Q: What does HSE06 give for a sulfur dopant on an oxygen site (S_O) (site 7 of 9) in Lu3YLa2O9 (P3m1, trigonal) (with 2.78% sulfur)?
A: The cell parameter a is 3.769 Å, the cell parameter along the c axis is 17.64 Å, the average nearest-neighbor distance at the 4-coordinate dopant site is 2.529 Å and the relative change in volume per atom is 2.672 %.

Task: estimate the PBEsol result for NiCoCaGe2 (I-4m2, tetragonal).
Answer: cell parameter a 3.954 Å and cell parameter along the c axis 10.14 Å

Task: estimate the r2SCAN result for Sn2Cu2AgNi3 (P-4m2, tetragonal).
Answer: cell parameter a 3.927 Å and cell parameter along the c axis 7.243 Å

Task: estimate the PBEsol result for FeSr2O3 (Immm, orthorhombic).
Answer: cell parameter a 3.572 Å, b 3.805 Å, cell parameter along the c axis 12.42 Å, ρ_calc 5.490 g/cc and average nearest-neighbor distance 2.104 Å

Q: What does r2SCAN+rVV10 give for AlSiS (C2/m, monoclinic)?
A: The cell parameter a is 6.404 Å, the b is 3.701 Å, the cell parameter along the c axis is 11.06 Å, the ρ_calc is 2.250 g/cc, the average nearest-neighbor distance is 2.328 Å and the average nearest-neighbor distance around S (CN = 3) is 2.342 Å.

Q: What does r2SCAN give for CuNi2Zr (I-4m2, tetragonal)?
A: The cell parameter a is 3.663 Å, the cell parameter along the c axis is 7.900 Å, the ρ_calc is 8.528 g/cc and the average nearest-neighbor distance is 2.590 Å.

Q: What does optB88-vdW give for Ba2RbP5O15 (Pc, monoclinic)?
A: The cell parameter a is 8.702 Å, the b is 7.320 Å, the cell parameter along the c axis is 13.880 Å and the lattice angle β is 128.39 °.

Measurements on unstrained TiO2 (anatase, I41/amd) find a = 3.793, c = 9.512 Å and a density of 3.9 g/cm³.
Q: What does PBEsol give for anatase TiO2 (I4_1/amd, tetragonal) (+1.6% (001) biaxial strain)?
A: The cell parameter a is 3.834 Å, the cell parameter along the c axis is 9.347 Å, the ρ_calc is 3.861 g/cc, the average nearest-neighbor distance is 1.952 Å, the shortest O nearest-neighbour distance is 1.952 Å and the longest O–neighbour distance in the first coordination sphere is 1.968 Å.

Experimentally, Al2Hf (P63/mmc) has a = 5.25, c = 8.68 Å.
Q: What does HSE06 give for C14 Al2Hf?
A: The cell parameter a is 5.243 Å and the cell parameter along the c axis is 8.672 Å.

Task: estimate the PBEsol result for Ni2Co2Ru3 (Cm, monoclinic).
Answer: cell parameter a 10.96 Å, b 2.575 Å, cell parameter along the c axis 6.219 Å, ρ_calc 10.96 g/cc, average nearest-neighbor distance 2.494 Å and lattice parameter β (conventional cell) 111.6 °

Task: estimate the r2SCAN result for O substituting for F in α-cristobalite BeF2 (P41212) (1 in 16).
Answer: cell parameter a 4.713 Å, cell parameter along the c axis 6.302 Å, average nearest-neighbor distance at the 2-coordinate dopant site 1.610 Å and relative change in volume per atom 0.286 %

Q: What does HSE06 give for a tungsten dopant on a rhenium site (W_Re) in ReBa2LiN4 (P2_1/m, monoclinic) (1 out of 4)?
A: The cell parameter a is 6.532 Å, the b is 6.005 Å, the cell parameter along the c axis is 7.537 Å, the average nearest-neighbor distance at the 4-coordinate dopant site is 1.863 Å and the relative change in volume per atom is 0.827 %.

Experimentally, Sn2Ir (Fm-3m) has a = 6.34 Å (fluorite, 298 K).
Q: What does r2SCAN give for Sn2Ir (Fm-3m, cubic)?
A: The cell parameter a is 6.374 Å, the ρ_calc is 11.02 g/cc, the average nearest-neighbor distance is 2.760 Å, the shortest Ir nearest-neighbour distance is 2.760 Å and the longest Ir–neighbour distance in the first coordination sphere is 2.760 Å.

In experiments on SrPbO3 (Pnma), a = 5.951 Å (powder X-ray diffraction, on the paper's own axes).
Task: estimate the rVV10 result for orthorhombic SrPbO3 (Pnma).
Answer: cell parameter a 6.138 Å, b 8.482 Å and cell parameter along the c axis 5.965 Å

In experiments on CuSe3Br (Pmna), a = 14.363, b = 4.488, c = 7.696 Å (diffraction, on the paper's own axes).
Q: What does OFR2 give for CuSe3Br (Pmna)?
A: The cell parameter a is 14.281 Å, the b is 4.665 Å and the cell parameter along the c axis is 7.504 Å.

Task: estimate the r2SCAN result for ZnRu3V2 (P4/mmm, tetragonal) (-1.6% uniaxial deformation along [001]).
Answer: cell parameter a 3.005 Å, cell parameter along the c axis 8.819 Å, ρ_calc 9.812 g/cc, average nearest-neighbor distance 2.541 Å, shortest Zn nearest-neighbour distance 2.632 Å and longest Zn–neighbour distance in the first coordination sphere 3.005 Å